| crystal | symmetry | system | functional | remark | electronic specific-heat coefficient γ [mJ/(mol K²)] | experimental value |
|---|---|---|---|---|---|---|
| A15 Nb3Sn | - | - | PBEsol+DMFT | - | 22.280 | Sommerfeld coefficient 54.8 mJ/(mol K²) (A15) |
| Y2Ni2Si | Immm, no. 71 | - | PBEsol+DMFT | - | 9.520 | - |
| Ba4Mo2SO7 | C2/m, no. 12 | - | PBEsol+DMFT | - | 39.17 | - |
| C40 TiSi2 | - | - | PBEsol+DMFT | - | 3.237 | TiSi2 (Fddd): Sommerfeld coefficient 3.36 mJ/(mol K²) (from 1.6 to 22 K, from the heat capacity, on a single crystal) |
| Fe2WCSn | P4/mmm, no. 123 | - | PBEsol+DMFT | - | 104.55 | - |
| ZrRu4Si3 | P4/mmm, no. 123 | - | PBEsol+DMFT | - | 4.056 | - |
| Co3PtCu3 | Imm2, no. 44 | - | PBEsol+DMFT | - | 108.85 | - |
| Ni3CuAl3 | R3m | - | PBEsol+DMFT | - | 17.493 | - |
| CuPbOS | P4/nmm | - | PBEsol+DMFT | - | 5.396 | - |
| PtNiSi | P4/nmm, no. 129 | - | PBEsol+DMFT | - | 0.801 | - |
| Mg3Ta2NbN6 | C2/m | - | PBEsol+DMFT | - | 8.64 | - |
| westerveldite (FeAs) | - | - | PBEsol+DMFT | not the ground state | 12.774 | - |
| CoAgInSb | Pmn21 | - | PBEsol+DMFT | - | 5.252 | - |
| Hf6FeNi | Fmmm, no. 69 | - | PBEsol+DMFT | - | 22.008 | - |
| SrRhNiGa2 | I-4m2 | - | PBEsol+DMFT | - | 3.870 | - |
| CdI2-type TiTe2 | - | +0.5% uniaxial deformation along [11-20] | PBEsol+DMFT | - | 3.777 | - |
| Ta3Mn8Cd | P3m1 | - | PBEsol+DMFT | - | 43.01 | - |
| Rh21NiPt2 | Immm, no. 71 | - | PBEsol+DMFT | - | 104.21 | - |
| Cr2AlB2 | Cmmm, no. 65 | - | PBEsol+DMFT | - | 6.695 | - |
| MgLaNi2Si2(11-20) surface | P-3m1, no. 164 | slab thickness = 6.1 Å | PBEsol+DMFT | - | 11.466 | - |
| CrC4 | Pnnm, no. 58 | using the CrB4 cell parameters | PBEsol+DMFT | - | 5.785 | - |
| MgSc3Co2 | P4/mmm | - | PBEsol+DMFT | - | 17.856 | - |
| CaRh2S6 | P-31m, no. 162 | - | PBEsol+DMFT | - | 7.200 | - |
| VAu4 | I4/mmm, no. 139 | - | PBEsol+DMFT | - | 19.365 | - |